Computed values

At the r2SCAN meta-GGA level, a two-dimensional crystal of WSTe (180°-twisted bilayer, S-on-W stacking) (remark: doubtful: the gap is so narrow that the bands may be crossed or inverted) shows a calculated lowest direct bandgap of 0.564 eV.
At the r2SCAN meta-GGA level, Al (-0.8% (111) biaxial strain) shows an electron-phonon resistivity at 300 K of 2.0 micro-ohm cm. When unstrained Al (Fm-3m) is measured, the resistivity is 2.8 μΩ cm (293 K).
At the r2SCAN+rVV10 level, CrSBr [F-43m] shows a m*_DOS,e of 0.82 mₑ, a smallest principal value of the conduction-band effective mass tensor of 0.66 mₑ, a heaviest principal electron mass of 0.66 mₑ, an energy of the next band above the CBM at the same k-point, relative to the CBM of 0.48 eV, a density of states effective mass of holes mdh of 9.45 mₑ and a minimum eigenvalue of the hole effective-mass tensor of 4.78 mₑ.
At the r2SCAN+U level, Tl3Fe2Mo2O13 [Cm] shows a density of 6.90 g/cm³ and an E_hull (compound itself excluded from the hull) of 147 meV per atom.
According to HSEsol, Rb2AgRhCl6 [Fm-3m] has a calculated min. direct gap of 2.23 eV, a density of 4.01 g/cm³ and an E_hull (compound itself excluded from the hull) of 10 meV per atom.
According to r2SCAN meta-GGA, Cs4MnPF3 [P4/nmm] has a heat of formation of -2.12 eV per atom.
According to rSCAN, rock-salt SiC (remark: doubtful: it includes the strain energy of another functional's geometry) has an energy relative to wurtzite of 819.2 meV per atom.
According to HSE06@PBE, BeZnSeTe [P3m1] (+1.5% biaxial strain in the (0001) plane, other dimensions held) has a calculated lowest direct bandgap of 2.091 eV.
According to PET-OMAD-S (machine-learned potential), InGa3Sb4 [Pmm2] has a lowest zone-center optical phonon frequency (negative if imaginary) of 39.74 cm-1.
According to r2SCAN meta-GGA, Ir has an electron-phonon coupling constant λ of 0.430 and an electron mean free path at 300 K of 8.495 nm. In experiments on Ir (Fm-3m), the electron–phonon coupling constant is 0.34 (by McMillan's formula, from Tc and Debye temperature with mu* = 0.13).
At the r2SCAN meta-GGA level, Ta2NbN3 [P-6m2] shows a heat of formation of -1.34 eV per atom.
According to r2SCAN meta-GGA, RbRh3Pb2 [P6/mmm] has a density of 10.07 g/cm³, an E_hull (compound itself excluded from the hull) of 212 meV per atom, an energy of cohesion of 3.75 eV per atom and a N(EF) of 0.63 per eV per atom.
According to a learned potential, on a structure that the potential relaxed and DFT didn't, Zn2Si2P2O11 [P1] has a volume after relaxation with a machine-learning interatomic potential instead of DFT of 14.42 Å³ per atom and a MLIP energy above competing phases (MLIP-relaxed structure, no DFT relaxation) of 32 meV per atom.
At the r2SCAN meta-GGA level, Si: silicon with 1 F and 1 Sn added, and 3 Si removed, in charge state −1, structure 2d2a2c shows an energy referenced to the starting point of -1.18 eV.
At the PBEsol+DMFT at 600 K with a fixed double counting, paramagnetic level, Fe6Rh2N [Cmmm] (double counting: fixed, kelvin: 600) shows a band gap of the paramagnetic state from DMFT of 0.0 eV, a largest screened local moment along one axis from paramagnetic DMFT of 2.6 μ_B and a largest instantaneous local magnetic moment along one axis from DMFT of 2.84 μ_B.
At the r2SCAN+rVV10 level, Cs2SrCdBr6 [I4/m] (remark: with a line 91% as strong at 77 cm⁻¹) shows a wavenumber of the most intense Raman band of 175 cm-1.
According to r2SCAN meta-GGA, Mg2ScAlO5 [P63/mmc] has a calculated min. direct gap of 4.72 eV.
At the GW (G₀W₀@PBE) level, wurtzite CdS shows a calculated band gap of 2.04 eV. When CdS (P63mc) is measured, the band gap is 2.58 eV (at 1.3 K).
According to PBE+D3+SOC, Mg2PCl [P3m1] has a mean atomic volume of 21.8 Å³ per atom.
At the PBEsol+DMFT at 600 K with U = 6.5 eV level, Mn2SiO4 [Imma] (u: 6.5, double counting: following, kelvin: 600) shows a magnetic-ion PDOS normalized to the total DOS at the poorer DMFT gap edge (0 when the gap is absent or determined by a wide band) of 0.0 %.
At the r2SCAN+U level, Na2CuNiO4 [P-1] shows a heat of formation of -1.27 eV per atom.
According to GGA-PBEsol, cubic K3Sb (remark: doubtful) has a static k value of 18.7.
At the DD-r2SCANH with spin-orbit coupling level, Ag2CuAsS4 [Pmn21] shows a calculated band gap of 1.12 eV.
According to r2SCAN with spin-orbit coupling, Li3YI6 [C2] has an energy gap from the r2SCAN meta-GGA with spin-orbit interaction of 3.15 eV.
According to r2SCAN+rVV10, Tl2TeS2 [Imm2] has a net magnetic moment μ of 0.00 Bohr magnetons per atom.
At the GGA-PBEsol level, BaIn3Al [I4mm] shows a net magnetic moment μ of 0.00 Bohr magnetons per atom.
According to WC, the (001) surface of MnP-type PdSi [Pnma] (6.2 Å film) has a specific surface energy of 1.87 J m-2.
According to r2SCAN meta-GGA, WTaNb2C4 [P4/mmm] has a bulk modulus B of 336 GPa.
According to r2SCAN, of the electrons alone, at long wavelengths, tetragonal BaCN2 has a refractive index n of 1.922 and a double refraction of 0.192.
According to r2SCAN+rVV10, CaHI [P4/nmm] has a density of 3.97 g/cm³, an E_hull (compound itself excluded from the hull) of -33 meV per atom and an energy of cohesion of 3.31 eV per atom. Measurements on it find a density of 3.65 g/cm³ (PbClF type, 298 K).
At the r2SCAN+rVV10 level, Be3GaAsTe3 [R3m] shows a calculated band gap of 1.66 eV.
At the r2SCAN+rVV10 level, NaMnAs [Pnma] shows a mean atomic volume of 19.4 Å³ per atom. When NaMnAs (P4/nmm) is measured, the volume is 20.87 Å³/atom (diffraction).